Calculated properties

Sr2Ir3PdSn4 (space group P-4m2)
functional: r²SCAN
ħω_p: 3.68 eV
rms Fermi velocity ⟨v_F²⟩^(1/2): 4.12 ×10⁵ m/s
product of resistivity and mean free path: 16.5 ×10⁻¹⁶ Ω m²
lowest plasma frequency ωp: 2.11 eV
largest principal value of ωp: 4.25 eV
product of bulk resistivity and mean free path (ρ0λ) along the optimal axis: 12.5 ×10⁻¹⁶ Ω m²

skutterudite YOs4P12
functional: r²SCAN
remark: metallic, and in good metals electrons carry most of the heat
Pugh's ratio B/G: 1.62
longitudinal sound velocity: 6.68 km/s
sound velocity vT (shear mode): 3.89 km/s
Debye-averaged speed of sound: 4.31 km/s
Debye characteristic temperature: 515 K
lower limit of lattice thermal conductivity: 1.3 W/m·K

cinnabar (mercury(II) sulfide) (space group P3221, #154), at 1 GPa
functional: DD-r²SCANH
calculated band gap: 2.4 eV
experiment: HgS (P3221) at ambient pressure: band gap 2.0 eV

monoclinic RaLaBr5 (space group C2/c, #15)
functional: r²SCAN+rVV10
formation energy relative to the convex hull: 1 meV atom⁻¹
energy of cohesion: 4.29 eV/atom
crystal density: 5.56 g/cc
formation energy E_f calculated with spin–orbit coupling (SOC): -2.386 eV/atom

tetragonal Ti9V2Co2NiC11 (space group P4/mmm, #123)
functional: r²SCAN
ΔE vs. competing phases: 52 meV atom⁻¹
density of states at the Fermi level: 0.31 per eV per atom

C16H16Se2 (space group P21/c)
functional: r²SCAN+rVV10
avg. Bader charge (C): -0.07 e
avg. Bader charge (H): 0.05 e
avg. Bader charge (Se): 0.14 e

triclinic AgCu2MgO2(SeO4)2 (space group P1, #1)
functional: r²SCAN
electron m* at 13° relative to [110]: 1.3 mₑ
electron effective mass along a direction 20° from [100]: 4.7 mₑ
effective electron mass at 6° to the ab-plane normal: 20 mₑ

cubic CrFe4Ni (space group F-43m, #216)
functional: GGA-PBEsol
remark: doubtful
frequency of the lowest Γ-point optical mode (negative values denote imaginary frequencies): 95.51 cm^-1

orthorhombic TbRhSb (space group Pnma, #62)
functional: r²SCAN
single-crystal elastic constant C11: 167 GPa
single-crystal elastic constant C12: 68.1 GPa
single-crystal elastic constant C13: 74.7 GPa
single-crystal elastic constant C22: 197 GPa
single-crystal elastic constant C23: 133 GPa
single-crystal elastic constant C33: 191 GPa

Nb2WSeS5 (space group Cm)
functional: r²SCAN+rVV10
avg. Bader charge (Nb): 1.69 e
avg. Bader charge (W): 1.42 e
avg. Bader charge (Se): -0.62 e
avg. Bader charge (S): -0.83 e

orthorhombic CaAg7Al5 (space group Imm2, #44)
functional: r²SCAN
optical absorption per unit volume of a small spherical particle in water between 400 and 700 nm: 15 μm²/μm³
optical absorption per unit volume of a small spherical particle in water between 700 and 1350 nm: 3.8 μm²/μm³

hexagonal SrCu3Ag2 (space group P6/mmm, #191)
functional: r²SCAN
R(450 nm): 55 %
R(550 nm): 58 %
R(633 nm): 74 %
R(650 nm): 76 %

monoclinic hafnium(IV) oxide
functional: r²SCAN
θD from elastic constants: 477.5 K
experiment: Debye temperature 484 K (polycrystal, from elastic constants, from sonic-resonance elastic moduli)

triclinic Ca3Mg5Si8O24 (space group P1, #1)
functional: r²SCAN
hole effective mass at 7° from the a axis: 3.7 mₑ
effective mass of holes at 22° to the ac-plane normal: 30 mₑ

monoclinic Cs4Sn2Te7 (space group C2/c, #15), 119Sn Mössbauer spectroscopy
functional: r²SCAN+rVV10
chemical isomer shift of tin relative to SnO2 or CaSnO3: 1.81 mm/s
nuclear quadrupole splitting of Sn: 0.97 mm/s
main component Vzz of the EFG tensor at Sn: -10.3 ×10²¹ V/m²
Sn quadrupolar asymmetry parameter ηQ: 0.92

vimsite (calcium metaborate dihydrate), p-type transport
functional: r²SCAN + SOC
highest power factor normalised by the relaxation time at room temperature: 14 ×10¹⁰ W/(m K² s)
highest power factor normalised by the relaxation time at 600 K: 22 ×10¹⁰ W/(m K² s)
highest power factor normalised by the relaxation time at 900 K: 23 ×10¹⁰ W/(m K² s)

trigonal Cs2ThCl6 (space group P-3m1, #164)
functional: r²SCAN+rVV10
phonon cutoff frequency: 306 cm^-1
average phonon frequency ⟨ω⟩: 117 cm^-1
first-moment Debye temperature: 225 K
width of the widest forbidden frequency range between phonon bands: 110 cm^-1
zero-point energy: 21.8 meV atom⁻¹
gravimetric heat capacity at constant volume (298 K): 0.304 kJ/(kg K)

Mg5In4 (space group P63/mcm)
functional: r²SCAN
volume: 23 Å^3/atom

rhombohedral Tl4CaCdO8 (space group R3m, #160)
functional: r²SCAN
volume: 15 Å^3/atom

cubic W2Mn21C6 (space group Fm-3m, #225)
functional: r²SCAN
magnetization: 0.57 T
spin polarization at the Fermi level: 20 %

cubic NaNiH3 (space group Pm-3m, #221)
functional: r²SCAN
nearest-neighbour Ni–H distance: 1.70 Å
nearest-neighbour Na–H distance: 2.40 Å

tetragonal Sr2Pa2O5Se2 (space group I4/mmm, #139)
functional: r²SCAN
avg. Bader charge (Sr): 1.55 e
avg. Bader charge (Pa): 2.89 e
avg. Bader charge (O): -1.26 e
avg. Bader charge (Se): -1.28 e

monoclinic IrPTe (space group P21/c, #14)
functional: PET-MAD-S 1.6 (machine-learned potential)
remark: without LO-TO splitting
top zone-centre optical mode: 403 cm^-1

monoclinic LaCu2BiO2Te2 (space group Cm, #8)
functional: GGA-PBEsol
remark: doubtful: it relaxed to a cell whose proportions differ from the given one's by over 8%
harmonic average of the effective mass of holes over crystal directions: 0.495 mₑ
ΔE vs. P4mm order: -4.985 meV atom⁻¹